Simulation summary

| formula | symmetry | theory | result | expt. |
|---|---|---|---|---|
| Br2 I4 In2 Np1 | C2/m, #12 | r2SCAN+U | largest sphere-integrated spin magnetic moment 3.06 μ_B | - |
| K6 Mn1 S4 | P6₃mc, #186 | r2SCAN+rVV10 | largest sphere-integrated spin magnetic moment 4.19 μ_B; mean spin-splitting energy over the uppermost 1 eV of the occupied bands 0.001 eV; average spin splitting within 1 eV above the conduction band minimum 0.001 eV; energy difference E_non-AM − E_AM between the most stable non-altermagnetic and altermagnetic orders 0.1 meV per magnetic atom | - |
| La2 Mn2 O3 Se2 | I4/mmm, #139 | r²SCAN | largest sphere-integrated spin magnetic moment 3.92 μ_B; energy difference E_non-AM − E_AM between the most stable non-altermagnetic and altermagnetic orders -0.3 meV per magnetic atom | ordered moment = 4.147 μB (for Mn, 6 K, neutron powder diffraction) |
| C1 Ga2 Mn2 Y1 | P4/mmm, #123 | r²SCAN | largest sphere-integrated spin magnetic moment 2.80 μ_B; energy difference E_non-AM − E_AM between the most stable non-altermagnetic and altermagnetic orders -172 meV per magnetic atom | - |
| Cr1 Ga1 Ir2 | I4/mmm, #139 | r²SCAN | largest sphere-integrated spin magnetic moment 2.45 μ_B | - |
| Br4 Fe1 Li1 | I4̄, #82 | r2SCAN+U+rVV10 | largest sphere-integrated spin magnetic moment 3.90 μ_B | - |